First-principles data

RbTl2In3Br6 (C2/m) was studied in r2SCAN with spin–orbit coupling, where its bandgap (r2SCAN, SOC included) equals 2.04 eV.
Experiment gives BeTe (zincblende, F-43m) a band gap of 2.7 eV. beryllium telluride (R-3m, #166) was studied in r2SCAN with spin–orbit coupling, where its bandgap (r2SCAN, SOC included) equals 1.93 eV.